We ran r2SCAN+rVV10 on ordered K0.5Na0.5Bi [P4/mmm] and found that its mass density is 6.58 g cm⁻³, its energy above the lowest-energy combination of other phases is 27 meV/atom, its cohesive energy (E_coh) is 2.19 eV atom⁻¹ and its total density of states (TDOS) at EF is 0.34 per eV per atom. We ran PET-MAD-S 1.6 (machine-learned potential) on Cs2SnI6 (cesium tin(IV) iodide) [Fm-3m] and found that its K0 is 10 GPa. When Ag3NiCl8 [R-3] is calculated with r2SCAN+U, the mass density is 3.89 g cm⁻³ and the energy above the lowest-energy combination of other phases is 23 meV/atom. When RbCrTi4O10 [Cm] is calculated with DFT (r2SCAN), the formation energy per atom is -3.04 eV atom⁻¹. We ran DFT-PBEsol on antifluorite Rb2Se [Fm-3m] and found that its CBM effective mass is 0.31 mₑ. In experiments on CdS (F-43m), the volume is 24.81 Å³/atom (diffraction). When CdS (cadmium sulfide) [Cmc21] is calculated with Stillinger-Weber (force field), the volume per atom is 24.8 Å3/atom. When BaSe2 [C2/c] is calculated with r2SCAN+rVV10 with independent particles and HSE06's gap, where absorption reaches 1 per μm (remark: by direct transitions alone, 0.33 eV above the indirect gap), the absorption onset (α = 1 μm⁻¹) is 1.97 eV. We ran DFT (r2SCAN) on Mg2Ni3O6(OH)4 [P1] (non-spin-polarized) and found that its formation energy per atom is -1.37 eV atom⁻¹.